First-principles data

La3Pt4Al4 (Immm) by DFT-r2SCAN => ħω_p 3.36 eV, RMS Fermi velocity 4.51 ×10⁵ m/s, ρ_0λ product 21.1 ×10⁻¹⁶ Ω m², minimum plasma frequency 2.82 eV, highest plasma frequency ω_p in any direction 3.99 eV, ρλ along the most favorable axis 15.6 ×10⁻¹⁶ Ω m²
VRe2 (I4/mmm) by DFT-PBEsol => average DOS within approximately ±0.2 eV of the Fermi level 0.746 states/eV per atom, Fermi-surface average of v_F 5.846 10⁵ m/s
Sc2Pd3Ga5 (Cmc21) by DFT-r2SCAN => d_NN(Pd–Ga) 2.49 angstrom, d_NN(Sc–Pd) 2.80 angstrom, d_NN(Sc–Ga) 2.88 angstrom
NaAlF4 (Cmcm) by DFT-r2SCAN => c-axis hole effective mass 1.4 m₀, hole eff. mass (b direction) 9.2 m₀
C6H4Au2Cl6N2S2 (C2/c) by r²SCAN+rVV10 => formation energy from the elements -0.18 eV per atom
PbCd3Se2Te2 (Amm2) by DFT (LDA) => direction-averaged hole mass m_h (harmonic mean) 0.546 m₀
YTeBr (Pmmn), sheet, 1 layer by HSE06+D3 => theoretical VBM–CBM gap 2.16 eV
La2W3O12 (C2/c) by DFT-r2SCAN => G 30.1 GPa, modulus of elasticity 77.9 GPa, Poisson coefficient 0.29, density 6.56 g/cm3, bulk modulus 62.4 GPa, universal anisotropy factor A_U 0.54 [measured: density = 6570 kg/m³, bulk modulus = 63.4 GPa (powder, diamond-anvil-cell XRD to 6 GPa)]
Ti2WPd (P4/mmm) by DFT-PBEsol => theoretical VBM–CBM gap 0.00 eV
CsNaLaF5 (C2/c) by DFT-HSE06 => theoretical VBM–CBM gap 8.03 eV
C7H7NO3 (P-1) by r²SCAN + SOC => spin-splitting energy ΔE (VB) 0.00 meV, valence-band spin-splitting strength α_v 0.00 eV Å, CB spin splitting 0.00 meV, spin-splitting strength α in the conduction band 0.00 eV Å
Al2GeS (I-42d), free holes by r²SCAN + SOC => Seebeck coefficient α for a doping density of 1e+18/cm³ at 900 K 812 μV K⁻¹, Seebeck coefficient α for a doping density of 1e+19/cm³ at 900 K 616 μV K⁻¹, Seebeck coefficient α for a doping density of 1e+20/cm³ at 900 K 419 μV K⁻¹, Seebeck coefficient α for a doping density of 1e+21/cm³ at 900 K 229 μV K⁻¹